First-principles data

HSE06+D3(BJ) run on TiPtO4 in #44 (remark: doubtful: it includes the strain energy of another functional's geometry) finished: ΔH_f = -1.83 eV per atom
r²SCAN+D3(BJ) run on tetragonal germania, +1% axial strain in the [110] direction finished: lowest zone-center optical phonon frequency (negative if imaginary) = 166.7 cm^-1, orientationally averaged electronic relative permittivity ε_r,∞ = 3.998, polarization-averaged long-wavelength refractive index = 2.000 [experiment: unstrained GeO2 (P42/mnm): electronic permittivity = 4.1 (in the basal plane); unstrained GeO2 (tetragonal, rutile, P42/mnm): refractive index = 2.05]
r²SCAN+rVV10 run on C12H24CaCl2N6O7 in #5 finished: elastic constant C11 = 37.9 GPa, elastic constant C12 = 15.1 GPa, elastic constant C13 = 14.4 GPa, elastic constant C22 = 22.7 GPa, elastic constant C23 = 16.2 GPa, elastic constant C33 = 24.4 GPa
r²SCAN run on In3Ga3Sn in #148 finished: Im ε_inter at ħω = 3 eV = 6.6, Im ε_inter at ħω = 5 eV = 1.6
optB88-vdW run on TiMoReSe6 in #8, (010)-plane biaxial strain: -1.2% finished: electronic density of states near the Fermi level (within about 0.2 eV) = 0.238 states/eV per atom
r²SCAN run on LiDyO2 in #62, at a temperature of 300 K finished: frequency below which phonons contribute 50% of κ_L in 100 nm grains = 80 cm^-1, frequency below which phonons contribute 90% of κ_L in 100 nm grains = 194 cm^-1
HSE06 with spin–orbit coupling run on AlGaAs (56.25% Al)/HgZnS (50% Hg), (110) orientation, at the in-plane lattice constant of Al0.5625Ga0.4375As finished: valence band lineup (Al0.5625Ga0.4375As measured from Hg0.5Zn0.5S) = 0.777 eV, calculated bandgap of Al0.5625Ga0.4375As = 1.957 eV, calculated bandgap of Hg0.5Zn0.5S = 1.564 eV
r²SCAN run on CrMn4Al3 in #123 finished: maximum spin moment within an atomic sphere = 3.21 μ_B